Calculated properties

[r2SCAN+rVV10] Li2Si6O13 (space group Cc, No. 9): calculated electronic band gap = 6.0 eV
[PET-OMAD-S (machine-learned potential)] copper indium sulfide (CuInS2) (space group R-3m, No. 166): V/N = 22 Å^3/atom; vs experimental value: CuInS2 (I-42d): volume = 21.04 Å³/atom (diffraction)
[r2SCAN] ordered Sr0.5Ca1.5Pb (space group I-42d, No. 122): V/N = 38 Å^3/atom
[r2SCAN] aluminium phosphate (AlPO4) (space group C2/c, No. 15): E_form = -2.8 eV atom⁻¹; vs experimental value: AlPO4 (phase not stated): formation enthalpy = -1733.8 kJ/mol, or -2.9949 eV/atom (single crystal, 298 K)
[r2SCAN] SrZn2Sb2 (space group P-3m1) (remark: doubtful): DOS within ~0.2 eV of E_F = 0.019 states/eV per atom
[MACE-MPA-0 (machine-learned potential)] smithsonite (ZnCO3) (space group R-3c): V/N = 10 Å^3/atom; vs experimental value: volume = 9.39 Å³/atom (diffraction)
[r2SCAN+U] AgVF7 (space group Imma, No. 74): density ρ = 3.45 g/cc, formation energy with respect to competing phases = 21 meV atom⁻¹
[PBE] Heusler LiAg2Sn (space group Fm-3m, No. 225), Cd_Ag center, 1 in 16: DOS within ~0.4 eV of E_F = 0.251 states/eV per atom